Within mTASK, SrMg2Te3 (P-3m1) is found to have a calculated band gap of 3.13 eV.

SnSc2GeSb2Te8 (Pm) was studied in sX-LDA, where its calculated band gap equals 0.55 eV.

Within DFT-LDA, GaCo3Sc2Zr2 (P4mm) (m/n superlattice, m = 2, n = 2) is found to have a calculated band gap of 0.00 eV.

CaPbTeO6 (P312) was studied in r2SCAN meta-GGA, where its calculated band gap equals 2.31 eV.

Within HSE06 hybrid DFT, a configurationally random alloy of Ga0.25Sc0.75TaO4 (P2/c) is found to have a calculated band gap of 5.48 eV.

Within HSE06 hybrid DFT, C8H9NO6 (P-1) is found to have a calculated band gap of 3.83 eV.

FeLuSr2O6 (Fm-3m) was studied in r2SCAN+U, where its calculated band gap equals 1.44 eV.

Within HSE06 hybrid DFT, C22H16N2O14 (P-1) is found to have a calculated band gap of 3.86 eV.

Within r2SCAN+rVV10, Y4Te3S4 (C2/m) is found to have a calculated band gap of 1.66 eV.

Within SCAN, Al4GaAs5 (I-4m2) is found to have a calculated band gap of 1.72 eV.

Within HSE06 hybrid DFT, SnHf2C MAX phase (P6_3/mmc) is found to have a calculated band gap of 0.00 eV.

Within DD-r2SCANH with spin-orbit coupling, Zn2CdTe3 (Cc) is found to have a calculated band gap of 1.92 eV.

Within r2SCAN+rVV10, Tl3YU2Te6 (C2/m) is found to have a calculated band gap of 0.69 eV.

Ca2NiOsO6 (P21/c) was studied in r2SCANh, where its calculated band gap equals 0.74 eV. As measured, Ca2NiOsO6 (P21/c) has a band gap of 0.33 eV (polycrystal, transport gap from activated four-probe dc conductivity).

C24H24Cu2N6O12 (P-1) was studied in HSE06 hybrid DFT, where its calculated band gap equals 3.88 eV.

SrNaBr3 (R-3) was studied in HSE06 hybrid DFT, where its calculated band gap equals 5.63 eV.